DFT results

| compound | symmetry | case | theory | remark | result | lab value |
|---|---|---|---|---|---|---|
| Na2ZrF6 | P21/c | - | r2SCAN meta-GGA | - | elastic constant (C44) 23.7 GPa; elastic constant (C55) 13.7 GPa; elastic constant (C66) 24.3 GPa; elastic constant (C15) 1.0 GPa; elastic constant (C25) 4.4 GPa; elastic constant (C35) 5.1 GPa | - |
| Cu₂HgGeS₂Te₂ | Fmm2, orthorhombic | - | MACE-MPA-0 (machine-learned potential) | - | volume 25.1 Å³ per atom | - |
| RbMgCrBr₆ | - | (11-20) surface slab, about 10 Å thick, with I for the outermost Br | r2SCAN meta-GGA | - | ionization potential 6.47 eV | - |
| YCuTe₂ | P3m1, trigonal | native yttrium interstitial, in the growth that favours it most | r2SCAN+rVV10 with HSE06 band edges | further charges may be stable | formation energy with Fermi level at valence band top (charge +1) 2.91 eV | - |
| W₆Fe₇ | R-3m, rhombohedral | (10-11) face, outermost layer W, subsurface Fe | r2SCAN meta-GGA | - | work function 4.77 eV | - |
| SrMgGe | Pnma, orthorhombic | bismuth incorporated on the germanium sublattice, 1 in 8 | r2SCAN meta-GGA | - | substitution energy 0.01 eV | - |
| LaCoSiN | P4/nmm | - | r2SCAN meta-GGA | - | mean Bader charge (La) 1.78 e; mean Bader charge (Co) -0.61 e; mean Bader charge (Si) 0.87 e; mean Bader charge (N) -2.04 e | - |
| cubic BeSe(110)/low-pressure Mg₃BN₃(10-10) interface | - | - | r2SCAN+rVV10 | - | work of separation 1.12 J/m²; shortest distance across 1.61 Å; interface dipole 0.762 eV | - |
| La₂TaIr₃Si₄ | P-4m2, tetragonal | - | r2SCAN meta-GGA | - | states at the Fermi level 0.64 per eV per atom | - |
| SrGe2As2 | P42mc | - | r2SCAN+rVV10 | - | energy above hull 28 meV/atom; cohesive energy 3.80 eV/atom; density 5.08 g/cm³ | - |
| La₃IrC₄ | C2/m, monoclinic | - | r2SCAN meta-GGA | - | states at the Fermi level 0.20 per eV per atom | - |
| Sr₂Au₂Zn | Immm, orthorhombic | - | r2SCAN meta-GGA | - | daylight through a 10 nm film 45 %; width of hyperbolic range 0.00 eV; mean interband ε2 from 800 to 2500 nm 37 | - |
| Y₂Ni₃Ga | P6₃/mmc, hexagonal | - | r2SCAN meta-GGA | - | absorption of a small sphere in water (400 to 700 nm) 15 μm²/μm³; absorption of a small sphere in water (700 to 1350 nm) 4.6 μm²/μm³ | - |
| BaSr₂Au | R3m, rhombohedral | - | r2SCAN meta-GGA | - | net magnetic moment 0.00 μB per atom | - |
| inverse Heusler Ti₂FeGa | - | - | r2SCAN meta-GGA | - | density of states within about 0.2 eV of the Fermi level 1.642 states/eV per atom; mean Fermi velocity 1.545 10⁵ m/s | - |
| orthorhombic copper germanium selenide | Imm2, orthorhombic | - | DFT-LDA | - | volume 20.6 Å³ per atom | Cu2GeSe3 (Cc): volume 21.48 Å³/atom (293 K, diffraction) |